Calculated properties

theta-Al$_2$O$_3$ by HSE06 => theoretical E$_g$^dir 6.91 eV, volumetric mass density 3.62 g/cm3, energy relative to competing phases 21 meV/atom [observed: density 3600 kg/m³, or 3.6 g/cm³ (θ, approximate value); Al2O3 (α, R-3c): band gap 8.8 eV (300 K)]
hexagonal close-packed Ti by optB88-vdW => average volume per atom 17.0 Å3/atom [observed: volume 17.64 Å³/atom (diffraction)]
MnGeO$_4$ (Cmmm) by r²SCAN+U => root-mean-square displacement of Mn along one axis at 298 K 0.047 Å, root-mean-square displacement of Ge along one axis at 298 K 0.050 Å, root-mean-square displacement of O along one axis at 298 K 0.063 Å
MgTi2C (R-3m) by r2SCAN => ΔE$_f$ -0.55 eV atom⁻¹
BaGa$_2$Se$_4$ (Cccm), Ba-site La (LaBa) by r²SCAN+rVV10 with HSE06 band edges (remark: further charges may be stable) => unpaired electron count at charge +1 0.00, unpaired electron count at charge 0 1
GaTe (R3m), (11-20) surface by r²SCAN+rVV10 => γ$_{surf}$ 0.70 J m-2
C$_{14}$H$_{10}$Br$_2$Cu$_2$N$_4$ (P2$_1$/c) by r²SCAN+rVV10 => ΔE$_f$ 0.02 eV atom⁻¹
Y$_3$NiIr$_2$Al$_3$ (P$\bar{6}$2m) by r2SCAN => ε′(633 nm) -1.6, imaginary part of the dielectric function at 633 nm 23
Pb$_2$CdI$_6$ (P$\bar{3}$1m), at p = 3 GPa by LDA => theoretical min. direct gap 2.232 eV
K$_4$Bi$_2$O$_5$ (P$\bar{1}$) by r2SCAN => shear modulus of elasticity 16.8 GPa, E 42.7 GPa, Poisson coefficient 0.27, volumetric mass density 4.79 g/cm3, B 30.0 GPa, A$_U$ 0.39
AuIr$_5$S$_8$ (F$\bar{4}$3m) by r2SCAN => vibrational free energy F$_{vib}$ at T = 50 K 42 meV/atom, vibrational free energy F$_{vib}$ at T = 100 K 39 meV/atom, vibrational free energy F$_{vib}$ at T = 200 K 24 meV/atom, vibrational free energy F$_{vib}$ at T = 298 K -1 meV/atom, vibrational free energy F$_{vib}$ at T = 600 K -118 meV/atom, vibrational free energy F$_{vib}$ at T = 1000 K -331 meV/atom
ZrPt6Sn (P4/mmm) by r2SCAN => shear modulus of elasticity 79.8 GPa, E 214 GPa, Poisson coefficient 0.34, volumetric mass density 17.6 g/cm3, B 226 GPa, A$_U$ 0.24
glaserite-type K$_3$LuV$_2$O$_8$ by r2SCAN => Lu-site V$_{zz}$ -5.17 ×10²¹ V/m², EFG asymmetry parameter η at the Lu site 0.00, magnitude of C$_Q$(Lu) 436 MHz, highest-frequency Lu NQR line 93.4 MHz, V-site V$_{zz}$ -2.75 ×10²¹ V/m², EFG asymmetry parameter η at the V site 0.00
VZn7 (Fm-3m) by PBEsol => average volume per atom 13.7 Å3/atom
KCa13Sb7 (P4/nmm) by r²SCAN+rVV10 => volumetric mass density 3.49 g/cm3, energy relative to competing phases 40 meV/atom, crystal binding energy relative to isolated atoms 3.37 eV atom⁻¹
PdAu$_3$Zn$_4$ (Pmma) by r2SCAN => ε′(633 nm) -15, imaginary part of the dielectric function at 633 nm 3.5
Zr2PtS4Se2 (P3m1) by rVV10 => lowest zone-center optical phonon frequency (negative if imaginary) 23.30 1/cm
Sr3TaP3O (Pnma) by r²SCAN+rVV10 => 44 component of the elastic stiffness tensor in Voigt notation 16.5 GPa, 55 component of the elastic stiffness tensor in Voigt notation 23.4 GPa, 66 component of the elastic stiffness tensor in Voigt notation 22.8 GPa
InGa$_2$AlP$_4$ (P$\bar{4}$2m) by r2SCAN => static ε$_r$ 11.3
MgB$_4$ (Pnma) by HSE06 + SOC => intrinsic S at T = 600 K (DOS scattering model) 543 uV/K, intrinsic S at T = 900 K (DOS scattering model) 372 uV/K
MnGaF5·2H2O (Imma) by r²SCAN+U => Bader volume averaged over Mn sites 10.1 Å^3, Bader volume averaged over Ga sites 6.4 Å^3, Bader volume averaged over O sites 18.0 Å^3, Bader volume averaged over H sites 1.8 Å^3, Bader volume averaged over F sites 14.2 Å^3
Ag$_4$Hg$_2$SiGeSe$_4$Te$_4$ (C2) by r2SCAN => effective mass of electrons 0.06 m₀
Tl$_6$SCl$_4$ (P4/mnc) by r²SCAN and r²SCAN+rVV10 => static ε$_r$ 23.3
chalcopyrite AgGaSe2 (I-42d) by r²SCAN+rVV10 => shear modulus of elasticity 14.8 GPa, E 41.2 GPa, Poisson coefficient 0.39, volumetric mass density 5.69 g/cm3, B 59.9 GPa, A$_U$ 0.61 [observed: density 5.7 g/cm³ (chalcopyrite, 298 K), bulk modulus 59.8 GPa (chalcopyrite)]
NiAuIn$_2$ (P$\bar{3}$m1) by r2SCAN => magnitude of C$_Q$(In) 216 MHz, highest-frequency In NQR line 36.0 MHz
monoclinic ULi₂K₂Te₄ (C2/m) by HSE06 => theoretical E$_g$ 1.90 eV
Hf$_2$ZrPd$_4$P$_4$ (Pm) by r2SCAN => average volume per atom 16.7 Å3/atom
KNa$_2$CuF$_6$ (P2$_1$/c) by r2SCAN => E$_{VBM}$ − E$_{VBM}$(opposite spin) 0.62 eV, absolute difference between majority- and minority-spin CBM energies 4.51 eV
Na4ZnAs2 (R-3m) by r2SCAN => average κ$_L$ at room temperature 1.728 W m⁻¹ K⁻¹, basal-plane (⊥ c) lattice thermal conductivity at room temperature 1.856 W m⁻¹ K⁻¹, c-axis lattice thermal conductivity at room temperature 1.473 W m⁻¹ K⁻¹, mean κ$_{lat}$ of the monoisotopic crystal at room temperature 1.733 W m⁻¹ K⁻¹
Ga$_2$Te$_5$ (I4/m) by r2SCAN => one-dimensional √⟨u²⟩ for Ga at 0 K 4.6 pm, one-dimensional √⟨u²⟩ for Ga at room temperature 11.4 pm, one-dimensional √⟨u²⟩ for Te at 0 K 4.1 pm, one-dimensional √⟨u²⟩ for Te at room temperature 11.3 pm
Sr$_6$CdZr(BO$_3$)$_6$ (R$\bar{3}$) by r2SCAN => shear modulus of elasticity 41 GPa, E 105 GPa
rocksalt PaC by r²SCAN+rVV10 => ΔE$_f$ -0.58 eV atom⁻¹